DFT results

tetragonal NaFeI4 (I-4) was studied in r²SCAN + SOC, where its anisotropy constant K equals 0.40 MJ/m³ and its magneto-crystalline anisotropy energy E_MCA equals 0.63 meV per magnetic atom.

monoclinic AgSb3O6 (P2/m) was studied in r²SCAN (remark: doubtful), where its harmonic mean of the directional hole effective masses equals 1.280 m₀.

Within r²SCAN, monoclinic Ag8Zn2Al (C2/m) is found to have a volume-specific absorption cross-section σ_abs/V of a small sphere in H₂O (400–700 nm) of 25 μm²/μm³ and a volume-specific absorption cross-section σ_abs/V of a small sphere in H₂O (700–1350 nm) of 0.88 μm²/μm³.

Within r²SCAN+rVV10, Bi2Te (P-3m1) is found to have a √⟨u_c²⟩ of Bi at 298 K of 0.134 Å, a 298 K rms displacement ⟨u_⊥c²⟩^(1/2) of bismuth atoms of 0.122 Å, a √⟨u_c²⟩ of Te at 298 K of 0.117 Å and a 298 K rms displacement ⟨u_⊥c²⟩^(1/2) of tellurium atoms of 0.118 Å.

Within HSE06, monoclinic Ag2GeS2 (C2/m) is found to have a ΔHf of -0.2 eV atom⁻¹.

Within BLYP, beta-lead(IV) oxide (P4_2/mnm) is found to have a cell length a of 5.161 Å and a cell length c of 3.486 Å. In the lab, PbO2 (P42/mnm) shows a = 4.958, c = 3.388 Å (diffraction).

Within r²SCAN+rVV10, monoclinic Gd3CI3 (P2_1/m) is found to have a C44 of 23.5 GPa, a C55 of 22.7 GPa, a C66 of 29.0 GPa, a C15 of -0.3 GPa, a C25 of 0.6 GPa and a C35 of 1.1 GPa.

Within r²SCAN+rVV10, cubic CdSe(110) deposited on BaSnO3(100) is found to have a work of separation of 0.945 J/m², a shortest interatomic distance across the interface of 2.29 Å and an interface dipole potential step ΔV of 1.24 eV.

Within r²SCAN, HfZr5Zn6 (Cmmm) is found to have a hafnium 5d occupation number per atom of 3.5, a barycentre of the filled part of the Hf 5d band referenced to the Fermi energy of -1.89 eV, a zirconium 4d occupation number per atom of 3.5, a barycentre of the filled part of the Zr 4d band referenced to the Fermi energy of -1.74 eV, a zinc 3d occupation number per atom of 9.9 and a barycentre of the filled part of the Zn 3d band referenced to the Fermi energy of -7.32 eV.

Al0.8B0.2O1.02N0.32 glass was studied in r²SCAN+rVV10 (remark: a learned potential made the glass), where its average Born effective charge of Al equals 2.71 e, its average Born effective charge of B equals 1.98 e, its average Born effective charge of N equals -2.10 e and its average Born effective charge of O equals -1.86 e.

Cs3AgF6 (I4/mmm) was studied in r²SCAN, where its V/N equals 22 Å³ per atom.

trigonal MgCa2F6 (P-31m) was studied in r²SCAN, where its frequency of the lowest Γ-point optical mode (negative values denote imaginary frequencies) equals -75.88 1/cm, its average high-frequency dielectric constant equals 2.075 and its static refractive index n(0) averaged over directions equals 1.440.

A vacant Ca site in monoclinic ordered CaSe0.2S0.8 (C2/m) (site 2a at 0 0 0) was studied in r²SCAN with HSE06 band edges, where its ZPL energy for electron capture by the -1 charge state equals 2.54 eV, its lattice relaxation energy for electron capture by the -1 charge state equals 0.43 eV, its mean energy of the phonons coupled to electron capture by a center of charge -1 equals 30 meV, its lower limit on the Huang–Rhys factor for electron capture by a center of charge -1 equals 14.5, its classical CC-diagram barrier to nonradiative electron trapping by a defect of charge -1 equals 2.59 eV and its Eem (radiative e⁻ capture, initial charge -1) equals 2.11 eV.

Within r²SCAN, monoclinic SrLa2RhO6 (P2_1/c) is found to have a minimum rhodium–oxygen bond distance d_min of 1.98 Å, a minimum lanthanum–oxygen bond distance d_min of 2.39 Å and a minimum strontium–oxygen bond distance d_min of 2.39 Å.

Within vdW-DF3-opt2, cubic barium tin oxide (Pm-3m) is found to have a cell length a of 4.141 Å. Experiment gives it a = 4.11 Å (cubic).

Within r²SCAN+U, CaNi2F6 (P-31m) is found to have a ratio of bulk to shear moduli (K/G) of 2.54, a longitudinal sound velocity of 5.82 km s⁻¹, a transverse elastic wave velocity vt of 2.96 km s⁻¹, a mean sound speed of 3.31 km s⁻¹, a Debye characteristic temperature of 423 K and an amorphous limit of the lattice thermal conductivity of 1.2 W/mK.